DFT results

We ran G₀W₀@r²SCAN on WSeS in P-3m1, trigonal (start: r²SCAN) and found that its smallest direct energy gap from single-shot GW with r²SCAN orbitals and eigenvalues is 2.06 eV and its energy difference between the lowest direct and fundamental quasiparticle gaps (G₀W₀, r²SCAN starting point) is 0.68 eV. Experimentally, WSeS (alloy, P63/mmc) has an optical gap of 1.77 eV (1 layer, micro-photoluminescence peak).
We ran r²SCAN on the CuGdS2(110) surface in P2_1/c, monoclinic (9.3 Å film) and found that its surface ionization potential is 4.8 eV.
We ran GFN1-xTB (tight binding) on GeSi5 in P3m1, trigonal (at 0.5 GPa) and found that its volume is 22 Å³ per atom.
When C5H8N4O3 in P2_1, monoclinic is calculated with r²SCAN+rVV10 shifted to the HSE06 gap, the E_onset (direct absorption, α = 1/μm) is 3.95 eV, the calculated excess of the optical onset over the energy gap is 0.48 eV, the E_onset (direct absorption, α = 10/μm) is 3.98 eV, the α_dir(589 nm) is 0.00 per μm and the ideal solar cell efficiency η (thickness L = 0.5 μm, direct absorption) is 0.0 %.
When Ga2In2Ba3 in Immm, orthorhombic is calculated with r²SCAN, the ⟨V_Bader⟩(Ba) is 33.2 Å^3, the ⟨V_Bader⟩(In) is 46.1 Å^3 and the ⟨V_Bader⟩(Ga) is 30.9 Å^3.
When ZnLa3Si3 in Imm2, orthorhombic is calculated with r²SCAN, the modulus of rigidity is 48.7 GPa, the Young's modulus (Y) is 119 GPa, the Poisson's coefficient ν is 0.23, the volumetric mass density is 5.48 g cm⁻³, the bulk modulus of elasticity is 72.4 GPa and the universal anisotropic index is 0.23.
We ran r²SCAN on Nb3CSe3 in P21/m and found that its volume-normalised absorption cross-section of a small spherical particle in water over 400–700 nm is 16 μm²/μm³ and its volume-normalised absorption cross-section of a small spherical particle in water over 700–1350 nm is 4.9 μm²/μm³.
When the F_O-V_O associate in bixbyite In2O3 in Ia-3, cubic is calculated with r²SCAN, the lowest total energy found for defects 4.13 Å apart minus that of the nearest pair in the +3 charge state is 0.21 eV, the lowest total energy found for defects 4.33 Å apart minus that of the nearest pair in the +3 charge state is 0.07 eV, the lowest total energy found for defects 4.37 Å apart minus that of the nearest pair in the +3 charge state is 0.09 eV, the lowest total energy found for defects 4.5 Å apart minus that of the nearest pair in the +3 charge state is -0.04 eV, the lowest total energy found for defects 4.54 Å apart minus that of the nearest pair in the +3 charge state is -0.09 eV and the lowest total energy found for defects 4.64 Å apart minus that of the nearest pair in the +3 charge state is -0.18 eV.
We ran r²SCAN on In5Co2Zr2Hf2 in P2/m, monoclinic and found that its Hf 5d contribution to N(EF) in states per eV per Hf atom is 0.38, its Zr 4d contribution to N(EF) in states per eV per Zr atom is 0.53, its Co 3d contribution to N(EF) in states per eV per Co atom is 0.26, its In 5s contribution to N(EF) in states per eV per In atom is 0.014 and its In 5p contribution to N(EF) in states per eV per In atom is 0.16.
We ran r²SCAN on Ga2PtCo in P4/mmm, tetragonal and found that its volume-normalised absorption cross-section of a small spherical particle in water over 400–700 nm is 17 μm²/μm³ and its volume-normalised absorption cross-section of a small spherical particle in water over 700–1350 nm is 8.0 μm²/μm³.
We ran optB88-vdW on CaS2O6 in R3, rhombohedral and found that its lowest Γ-point phonon frequency excluding acoustic modes (imaginary reported as negative) is 94.98 cm⁻¹.
When SrPaNbO6 in P-31c is calculated with r²SCAN, the effective mass of electrons in the (001) plane is 8.1 mₑ.
When CrGa3Cd2O8 in R-3m, rhombohedral is calculated with r²SCAN+U, the volume is 11 Å³ per atom.
We ran r²SCAN on VCoPd6 in P4/mmm and found that its Pd–Pd nearest-neighbor distance is 2.71 Å, its minimum V–Pd interatomic distance is 2.71 Å and its minimum Co–Pd interatomic distance is 2.73 Å.
We ran r²SCAN on InCu in C2/m, monoclinic and found that its minimum Cu–In interatomic distance is 2.61 Å and its Cu–Cu nearest-neighbor distance is 2.67 Å.
We ran r²SCAN+rVV10 on C5H5AgClN5O4 in P-1, triclinic and found that its N 2p electron count per atom (filled states) is 3.4, its N 2p-band center vs. VBM (occupied states) is -5.23 eV, its H 1s electron count per atom (filled states) is 0.5, its H 1s-band center vs. VBM (occupied states) is -6.86 eV, its Cl 3p electron count per atom (filled states) is 1.4 and its Cl 3p-band center vs. VBM (occupied states) is -8.39 eV.